Crystal, Symmetry, System, Theory, Calculated band gap [eV], lab value
Nb₂O₇Sn₂, "C2/m, #12", -, hybrid DFT (HSE06), 2.52, "Nb2O7Sn2 (pyrochlore, cubic, Fd-3m): band gap = 2.22 eV (powder, UV-vis diffuse reflectance)"
Au₃LaNi₂, "P6/mmm, #191", -, hybrid DFT (HSE06), 0.00, -
Cl₆CoKRh, "C2, #5", -, r2SCAN+U+rVV10, 2.14, -
KPPtS₄, "I4/mcm, #140", -, r2SCAN+rVV10, 1.86, -
CoSb₃ skutterudite, -, -, PBE+D3, 0.26, "band gap = 0.03 eV (skutterudite, ultraviolet photoemission spectroscopy)"
In2SiGeO7, C2/m, random alloy, hybrid DFT (HSE06), 4.26, -
MgS₅Zn₄, "P3m1, #156", -, r2SCAN+rVV10, 2.80, -
CoGeMn₂, "F-43m, #216", -, HISS, 0.00, -